First-principles data

Al4 As3 In2 P3 (P3m1, trigonal) was studied in mBEEF, where its m$_e$* equals 0.35 m0.
Al3 O6 Sc1 (P$\bar{6}$m2, hexagonal) (on the lattice of ScGa3O6) was studied in HSE06, where its calculated direct gap E$_g$,dir equals 4.705 eV.
C$_{16}$H$_{18}$ClN$_3$O (P$\bar{1}$, triclinic) was studied in r²SCAN+rVV10, where its unsigned quadrupole coupling constant (QCC) of Cl equals 67.5 MHz and its highest-frequency Cl NQR line equals 33.8 MHz.
Within HSE06, Ba2TaSnO6 (P4/mmm) is found to have an average DOS within approximately ±0.2 eV of the Fermi level of 0.076 states/eV per atom.
Al4 Au2 Sc3 (C2/m, monoclinic) (on the lattice of Sc3Au2Ga4) was studied in r²SCAN+SOC, where its average DOS within approximately ±0.2 eV of the Fermi level equals 0.464 states/eV per atom.
BaSrMgAsP (Cmc21) was studied in r²SCAN+rVV10, where its mean Bader atomic volume of barium equals 28.9 Å³, its mean Bader atomic volume of strontium equals 21.6 Å³, its mean Bader atomic volume of magnesium equals 7.4 Å³, its mean Bader atomic volume of arsenic equals 42.0 Å³ and its mean Bader atomic volume of phosphorus equals 46.5 Å³.
Within PBEsol, neutral antisite Ru on the In sublattice in Bi1 In2 O8 Ru1 (Cmmm, orthorhombic) (24-atom cell) (remark: doubtful) is found to have an average DOS within approximately ±0.4 eV of the Fermi level of 0.340 states/eV per atom, a spin polarization near the Fermi level of 23.53 %, a total magnetic moment per cell of 0.921 μ_B and a maximum site-projected spin moment of 0.920 μ_B.
Within PBEsol+DMFT, hexagonal molybdenum ditelluride is found to have a calculated band-gap energy of 0.76 eV. Measurements on it find a band gap of 0.88 eV (2H, 300 K, infrared measurement at ambient conditions).
Within HSE06, Li on Al's site next to interstitial H in wurtzite AlN (P63mc) (remark: shallow levels aren't counted) is found to have a most positive stable net charge of 1 e and a lower limit of the stable charge-state range of -3 e.
CeAg3Sb2 (P-3m1) was studied in LDA (remark: doubtful: it includes the strain energy of another functional's geometry), where its ΔH$_f$ equals -0.31 eV per atom.
Al replacing Mg in Li2 Mg1 Si1 (P$\bar{4}$3m, cubic) (site 3c at 0 0.5 0.5) was studied in DD-RSH-CAM, where its E(0/+1) - E$_{VBM}$ equals 0.43 eV and its E$_{CBM}$ - E(0/+1) equals 0.02 eV.
Within r²SCAN + spin-orbit coupling, cubic potassium aluminate is found to have a SOC-corrected r2SCAN band gap of 3.72 eV.
Hole transport in Bi4 Ge1 Te7 (P$\bar{3}$m1, trigonal) was studied in r²SCAN + spin-orbit coupling (remark: The undoped crystal's own electrons and holes change the coefficient by 10 μV/K or more up to 10¹⁹ per cm³ at 300 K, up to 10²⁰ at 600 K and up to 10²⁰ at 900 K, and the second set's often at heavier doping and lower temperature too. Those values hang on the gap, and on giving electrons and holes the same relaxation time. r2SCAN can close a real gap. HSE06 gives these bands a gap of 0.01 eV), where its Seebeck coefficient S at T = 300 K and doping concentration 1e+18 cm⁻³ equals 50 uV/K, its Seebeck coefficient S at T = 300 K and doping concentration 1e+19 cm⁻³ equals 196 uV/K and its Seebeck coefficient S at T = 300 K and doping concentration 1e+20 cm⁻³ equals 123 uV/K.
Within r²SCAN, a (21$\bar{3}$0)-oriented surface of C40 niobium disilicide (P6$_2$22, hexagonal) is found to have a surface formation energy of 2.25 J m-2.
Nb1 Ti1 V1 W1 (F$\bar{4}$3m, cubic) (at 1.5 GPa) was studied in r²SCAN+D3(BJ), where its average DOS within approximately ±0.2 eV of the Fermi level equals 1.563 states/eV per atom and its average Fermi velocity equals 3.969 10⁵ m/s.
Hf2 Mo3 Si1 (P6$_3$/mmc, hexagonal) was studied in r²SCAN, where its N_5d(E$_F$) of Hf in states/(eV·Hf atom) equals 0.74, its N_4d(E$_F$) of Mo in states/(eV·Mo atom) equals 0.60 and its N_3p(E$_F$) of Si in states/(eV·Si atom) equals 0.21.
Within r²SCAN+rVV10, Ag6 S8 Ta1 V1 (P$\bar{4}$m2, tetragonal) is found to have a cell volume per atom of 26.6 A^3/atom.
Within r²SCAN, Ge7 Sc3 (Cmmm, orthorhombic) is found to have an a-axis resistivity at 300 K of 20 micro-ohm cm, a ρ (I ∥ b) at 300 K of 57 micro-ohm cm and a ρ (I ∥ c) at 300 K of 27 micro-ohm cm.
Mg3 S1 Se2 (Cc, monoclinic) was studied in PBEsol, where its arithmetic mean of the Voigt and Reuss shear moduli equals 16.07 GPa, its Young's modulus E in the Hill approximation equals 43.66 GPa, its Poisson's ratio (Hill) equals 0.358, its isotropic aggregate V$_P$ equals 4.987 km s⁻¹ and its v$_t$ (polycrystal) equals 2.344 km s⁻¹.
N2 S3 Y4 (C2/m, monoclinic) was studied in r²SCAN, where its average phonon frequency of the Y atoms equals 172 cm^-1, its average phonon frequency of the N atoms equals 473 cm^-1 and its average phonon frequency of the S atoms equals 228 cm^-1.
Within r²SCAN+rVV10, Cd2Sn2Sb3As (C2) is found to have a DOS(E$_F$) of 0.002 per eV per atom.
Ir1 Pt1 V1 W1 (Pmmm, orthorhombic) was studied in r²SCAN, where its C$_{44}$ equals 208 GPa, its C$_{55}$ equals 203 GPa and its C$_{66}$ equals 280 GPa.
Ge1 Rh1 Sr2 (R3m, rhombohedral) was studied in r²SCAN with the coupling to phonons, where its Sommerfeld coefficient γ (r2SCAN, SOC-corrected where applicable) equals 10.29 mJ/(mol K²).
Within r²SCAN, Al1 Ba2 Ir1 O6 (Fm$\bar{3}$m, cubic) is found to have a magnetic Curie temperature of 134 K, a magnetic transition temperature from mean-field theory (MFT) of 218 K, a Curie–Weiss temperature of 218 K and a magnon bandwidth of 114 meV.